DFT results

## NaNiSn [P4/nmm]
r2SCAN results
volume per atom: 22.0 Å3/atom

## Br4Cs2Pd [Cmce]
r2SCAN+rVV10 results
volume per atom: 35.7 Å3/atom

## alpha-AlF3, (0001) plane strained biaxially by -3%
PET-OMat-S (machine-learned potential) results
volume per atom: 11.0 Å3/atom
experimental value: unstrained AlF3 (R-3c): volume = 10.92 Å³/atom (diffraction)

## O3-NaCoO2 [R-3m]
r2SCAN results
volume per atom: 9.3 Å3/atom

## epsilon-H2Zr, P = 10 GPa
PET-OMAD-S (machine-learned potential) results
volume per atom: 8.4 Å3/atom
experimental value: H2Zr (I4/mmm) at ambient pressure: volume = 9.09 Å³/atom (diffraction)

## SiSn2Ta5 [I4/mcm]
r2SCAN results
volume per atom: 17.8 Å3/atom

## Ba2N [R-3m], (0001) plane strained biaxially by +3%
PBEsol results
volume per atom: 35.0 Å3/atom
experimental value: unstrained Ba2N (R-3m): volume = 35.03 Å³/atom (293 K, diffraction)

## Al2HfMgN4 [R3m]
r2SCAN results
volume per atom: 11.0 Å3/atom

## Ca3GeN3 [R-3]
r2SCAN results
volume per atom: 16.1 Å3/atom

## CsPaTe3 [P63/mmc]
r2SCAN+rVV10 results
volume per atom: 42.2 Å3/atom

## BeGeO3 [C2/m]
r2SCAN results
volume per atom: 8.5 Å3/atom

## ordered Ga0.5In0.5N [R-3m]
PBEsol results
volume per atom: 11.0 Å3/atom

## LaCd3P3 [P63/mmc]
r2SCAN results
volume per atom: 24.4 Å3/atom

## 2H-S2Sn, (0001) plane strained biaxially by +2%
r2SCAN+D3(BJ) results
volume per atom: 23.5 Å3/atom

## GeSi4Sn [Imm2], (001) plane strained biaxially by -0.75%
PBEsol results
volume per atom: 22.4 Å3/atom

## zinc-blende SiGe [F-43m], -0.5% biaxial strain in the (001) plane
r2SCAN results
volume per atom: 21.2 Å3/atom